Hf2TiSe6 (space group R-3) by r2SCAN+D3(BJ) -> E_form -1.46 eV per atom
BaHfV2O8 (space group P-3m1), electrons by r2SCAN with spin–orbit coupling -> thermoelectric power at room temperature and a carrier density of 1e+18 cm⁻³ -556 μV/K, thermoelectric power at room temperature and a carrier density of 1e+19 cm⁻³ -360 μV/K, thermoelectric power at room temperature and a carrier density of 1e+20 cm⁻³ -185 μV/K, thermoelectric power at room temperature and a carrier density of 1e+21 cm⁻³ -73 μV/K
BaZr0.5Nb0.5O3 (space group Pm-3m, #221), statistically disordered mixed crystal by DFT-r2SCAN -> average nearest-neighbor distance d(Zr–O) 2.10 Å, average nearest-neighbor distance d(Nb–O) 2.05 Å
orthorhombic CaPdZn2Ge (space group Imm2, #44) by DFT-r2SCAN -> ħω_p (intraband, unscreened) 5.59 eV, smallest principal value of unscreened ħω_p 5.14 eV, lowest plasmon energy ħω_pl 13.08 eV, −Re(ε)/Im(ε) at a wavelength of 633 nm 0.62, solar absorptance of an opaque sample 36 %, visible light transmittance of a 10 nm film 36 %
Ba2Au4SnSb3 (space group P-4m2) by r2SCAN+rVV10 -> 400–700 nm absorption cross section per volume of a sphere in water in the small-particle limit 17 μm²/μm³, 700–1350 nm absorption cross section per volume of a sphere in water in the small-particle limit 8.1 μm²/μm³
trigonal HfZrS3Te (space group P3m1, #156) by HSE06+D3(BJ) -> lowest zone-center optical phonon frequency (negative if imaginary) 32.89 cm^-1
trigonal Ge2Sb2Se5 (space group P-3m1, #164) by HSE06 with spin–orbit coupling -> σ/τ at zero doping and T = 300 K 0.00038 ×10¹⁸ per Ω m s, σ/τ at zero doping and T = 600 K 0.050 ×10¹⁸ per Ω m s, σ/τ at zero doping and T = 900 K 0.39 ×10¹⁸ per Ω m s
triclinic SrCaYBiO6 (space group P-1, #2), (100)-oriented surface, O termination above O and O, from the bulk band edges by DFT-HSE06 -> conduction band minimum below the vacuum level 3.07 eV
monoclinic La4IrAg2 (space group C2/m, #12) by DFT-r2SCAN -> zz component of the Ag electric-field-gradient tensor in its principal axis system 7.11 ×10²¹ V/m², EFG asymmetry parameter η at the Ag site 0.19
zinc monoantimonide (010) deposited on copper gallium sulfide (103) by r2SCAN+rVV10 -> ideal work of separation 0.977 J m-2, shortest interatomic distance across the interface 2.30 Å, dipole-induced potential shift at the interface -1.23 eV
rhombohedral CaZr(SO4)3 (space group R3c, #161) by DFT-r2SCAN (remark: signs depend on the cell's orientation) -> electronic contribution to the electro-optic coefficient r13 -0.44 pm/V, electronic contribution to the electro-optic coefficient r22 -0.57 pm/V, electronic contribution to the electro-optic coefficient r33 0.48 pm/V, electronic contribution to the electro-optic coefficient r51 -0.44 pm/V
CaF2 (space group Fm-3m), +1.12% shear strain between [110] and [001] by DFT-r2SCAN -> lowest zone-center optical phonon frequency (negative if imaginary) 256.8 cm^-1, average electronic part of the relative permittivity 2.192, direction-averaged n(0) 1.480 [observed: unstrained CaF2 (Fm-3m): refractive index = 1.434 (at 589 nm); unstrained CaF2 (fluorite, Fm-3m): electronic permittivity = 2.06 (above 10^12 Hz)]
Yb2Pt2Pb (space group P4/mbm) by DFT-r2SCAN -> spectral width of the indefinite-permittivity range 0.00 eV, average interband ε₂ between 800 and 2500 nm 51
trigonal MnPtRhO6 (space group P-31c, #163) by DFT-r2SCAN -> ρλ along the worst axis 59.4 ×10⁻¹⁶ Ω m², spin polarisation of the current -99 %
tetragonal Rh4Zn2GaGe (space group P4/mmm, #123) by DFT-r2SCAN -> Rh–Ge nearest-neighbor distance 2.58 Å, Rh–Zn nearest-neighbor distance 2.58 Å, Rh–Ga nearest-neighbor distance 2.60 Å
rhombohedral Ba2Pt6GeSb (space group R-3m, #166), 121Sb nuclear gamma resonance (NGR) spectrum by DFT-r2SCAN -> Sb isomer shift δ (vs. InSb) 3.58 mm/s, nuclear quadrupole coupling constant of antimony -1.28 mm/s, zz component of the Sb electric-field-gradient tensor in its principal axis system 2.91 ×10²¹ V/m², EFG asymmetry parameter η at the Sb site 0.00
cubic Cu6MnO8 (space group Fm-3m, #225) by r2SCAN+U -> d ln M/d ln V 0.61, bulk modulus (K) 150 GPa
monoclinic Ag2CdSiTe2Se2 (space group C2, #5), Te vacancy defect, in the growth that favours it most by r2SCAN+rVV10 with HSE06 band edges -> formation energy (E_F = E_g/2) 1.63 eV
orthorhombic Ba2VN3 (space group Cmce, #64) by DFT-r2SCAN -> stiffness coefficient c11 166 GPa, stiffness coefficient c12 40.2 GPa, stiffness coefficient c13 45.1 GPa, stiffness coefficient c22 126 GPa, stiffness coefficient c23 54.8 GPa, stiffness coefficient c33 156 GPa
BiSb24As7S48 (space group Cm) by r2SCAN+D4 -> E_form -0.28 eV per atom
palladium (111) deposited on tin tungstate (010) by r2SCAN+rVV10 (remark: this method failed a lab check: work of separation) -> ideal work of separation 1.44 J m-2
trigonal Bi4MgTe7 (space group P-3m1, #164), (10-14)-oriented surface by RPBE -> H adsorption energy (RPBE) 0.12 eV
amorphous SiO (atomic ratio Si:O = 33.3:66.7), Li at an interstitial site, mean over sites by DFT-r2SCAN (remark: the same calculation in HSE06 failed its lab check; a learned potential made the glass) -> trap level E_t − E_v (0/+) 5.69 eV
monoclinic TlSnIF2 (space group P21/m, #11) by r2SCAN+rVV10 shifted to the HSE06 gap -> threshold energy for direct absorption of 1 per micrometer 3.26 eV, calculated absorption onset relative to the band gap 0.20 eV, threshold energy for direct absorption of 10 per micrometer 3.73 eV, absorption coefficient at 589 nm from direct transitions 0.00 per μm, maximum theoretical PV efficiency for a 0.5-micrometer-thick absorber (direct absorption only) 2.2 %
monoclinic Al2S2IBr (space group Cm, #8) by r2SCAN+rVV10 -> electron effective mass m* 0.58 mₑ
orthorhombic BaGa2Te4 (space group Cccm, #66) by MACE-MPA-0 (machine-learned potential) -> E_form -0.83 eV per atom
triclinic C12H10CoN8 (space group P-1, #2) by r2SCAN+rVV10 -> hull distance 303 meV atom⁻¹, E_coh per atom 5.01 eV per atom, ρ_calc 1.75 g/cc
monoclinic K2Cr2PuS6 (space group C2/m, #12) by DFT-r2SCAN -> electron effective mass m* 3.70 mₑ
rhombohedral Na3Li3CoBr8 (space group R-3m, #166) by r2SCAN+U+rVV10 -> hull distance 14 meV atom⁻¹, ρ_calc 3.67 g/cc
CrAs (space group P63/mmc) by DFT-r2SCAN -> ρλ along the worst axis 38.5 ×10⁻¹⁶ Ω m²
hexagonal Hf5In (space group P-62m, #189) by mBEEF -> average DOS within approximately ±0.2 eV of the Fermi level 0.641 states/eV per atom
rhombohedral zinc phosphorus triselenide (space group R-3, #148) by r2SCAN+rVV10 -> zz component of the Se electric-field-gradient tensor in its principal axis system 43.9 ×10²¹ V/m², EFG asymmetry parameter η at the Se site 0.06